## Mg2AgGaSe4 [I-42m], +1.12% shear strain between [100] and [001]
HISS results
calculated band gap: 2.9 eV

## ZrNiCu [I4mm]
DFT-r2SCAN results
density of states at the Fermi level: 0.42 per eV per atom

## Li2TlAsI6 [R-3], under uniaxial strain of +1% in the [0001] direction
DFT-PBEsol results
static dielectric constant: 18

## Li2Ca [Fd-3m]
DFT-r2SCAN results
elastic stiffness C11: 19.7 GPa
elastic stiffness C12: 13.7 GPa
elastic stiffness C44: 4.5 GPa

## Y5AlSe4 [I4/m]
DFT-r2SCAN results
elastic stiffness C11: 155 GPa
elastic stiffness C12: 36.2 GPa
elastic stiffness C13: 21.1 GPa
elastic stiffness C33: 185 GPa
elastic stiffness C44: 31.5 GPa
elastic stiffness C66: 45.0 GPa

## LaPtGe [I4_1md]
DFT-r2SCAN results
density of states at the Fermi level: 0.57 per eV per atom

## BaFeSeO6 [C2], collinear uudd ordering
DFT-HSE06 results
maximum local spin moment: 1.894 μB
ΔE vs. the FM-start solution: 6.609 meV per Fe atom

## CaCoGe2O6 [C2/c]
r²SCAN+U results
hole effective mass along the c axis: 5.7 mₑ
b-axis hole effective mass: 33 mₑ

## BaPdSn3 [I4mm]
DFT-r2SCAN results
formation enthalpy: -0.7 eV/atom

## KIn(TeO3)2 [Pnma]
PBE0 results
lattice parameter along the a axis: 13.477 Å
cell length b: 5.837 Å
c-axis lattice parameter: 8.514 Å
expt.: a = 13.304, b = 5.834, c = 8.251 Å (298 K, diffraction, on the paper's own axes)

## Y2Ru2Ir3B4 [Fmmm]
DFT-r2SCAN results
ε2 at 3 eV excluding the intraband (Drude) term: 13
ε2 at 5 eV excluding the intraband (Drude) term: 8.8

## Ir2GeAs [Pmc2_1]
DFT-r2SCAN results
remark: metallic, and in good metals electrons carry most of the heat
Pugh's ratio B/G: 2.43
longitudinal acoustic velocity: 4.61 km/s
transverse wave speed cT: 2.38 km/s
Debye velocity: 2.66 km/s
ΘD: 316 K
minimal lattice thermal conductivity (k_min): 0.83 W/(m K)